Computed values

Compound, Symmetry, Case, Method, Result, experiment
Li4Ni3GaGe2, No. 166, -, r2SCAN, formation energy -0.3 eV per atom, -
CaSiGe, No. 160, -, PET-OMat-S (machine-learned potential), lowest optical phonon at the zone centre (negative if imaginary) 140.8 cm⁻¹, -
CrSeCl, No. 59, -, "r2SCAN+rVV10, averaged at 300 K", mean hole mass 0.54 mₑ, -
titanium, No. 191, -1% biaxial strain in the (0001) plane, MEAM (force field), lowest optical phonon at the zone centre (negative if imaginary) 73.18 cm⁻¹, -
cubic Laves phase CaIr2, -, -, LDA, density of states within about 0.2 eV of the Fermi level 0.963 states/eV per atom, -
CuAgBr2, No. 123, -, r2SCAN, volume 22 Å³ per atom, -
rhombohedral germanium telluride, -, +2% biaxial strain in the (0001) plane, PBEsol, "elastic constant C13 23.51 GPa; elastic constant C33 54.23 GPa; elastic constant C44 19.10 GPa; energy relative to the unstrained cell 6.339 meV/atom; mean in-plane stress, positive in tension 1.895 GPa; Poisson's ratio (Hill average) 0.260", unstrained GeTe (R3m): Poisson's ratio = 0.27 (resonant ultrasound spectroscopy at room temperature)
CsNbWO6, No. 9, -, HSE06, volume 16 Å³ per atom, -